Calculated properties

With r²SCAN + spin-orbit coupling, we obtain for rhombohedral CoFe<sub>3</sub>Zr<sub>2</sub> (No. 166) a spin-only magnetisation of 0.92 T.
Calculations on amorphous Zr<sub>0.76</sub>Si<sub>0.24</sub>O<sub>1.17</sub>N<sub>0.55</sub> with r²SCAN+rVV10 (remark: a learned potential made the glass; this method failed its lab check; its conductivities tend to be low) yield an AF thermal conductivity at 300 K of 0.954 W/(m·K) and a thermal diffusivity α at 300 K of 0.405 mm²/s.
Calculations on antifluorite CoLi<sub>6</sub>O<sub>4</sub> (temp. 600 K) with r²SCAN+U yield a κ<sub>L</sub>,a of 3.0 W/(m·K), a lattice contribution to the b-axis thermal conductivity of 3.0 W/(m·K) and a lattice part of the thermal conductivity along c of 3.4 W/(m·K).
Calculations on monoclinic MgCuSi<sub>2</sub>O<sub>6</sub> (No. 15) with r2SCAN yield an energy separation to the next valence band of the same spin of 0.00 eV.
With r²SCAN+rVV10, we obtain for rhombohedral HgTl<sub>8</sub>S<sub>4</sub> (No. 166) a wavelength of the reflectance dip of 490 nm and a reflectance at the local minimum of the reflection spectrum of 36 %.
Calculations on monoclinic Tm<sub>2</sub>DyNa<sub>3</sub>S<sub>6</sub> (No. 12) with r2SCAN yield a b-axis hole effective mass of 0.69 m_e, an a-axis hole effective mass of 0.70 m_e and an effective mass of holes along c* of 3.5 m_e.
Calculations on orthorhombic ReVMo<sub>2</sub>S<sub>8</sub> (No. 44) (biaxially strained by +2.4% in the (010) plane) with r²SCAN+rVV10 yield a calculated band gap of 0.25 eV.
Calculations on orthorhombic AgAuF<sub>4</sub> (silver tetrafluoroaurate) (No. 47) (m/n superlattice, m = 1, n = 1) with r²SCAN+D3(BJ) yield a V/N of 14.7 Å^3/atom. As measured, AgAuF4 (I4/mcm) has a volume of 15.12 Å³/atom (diffraction).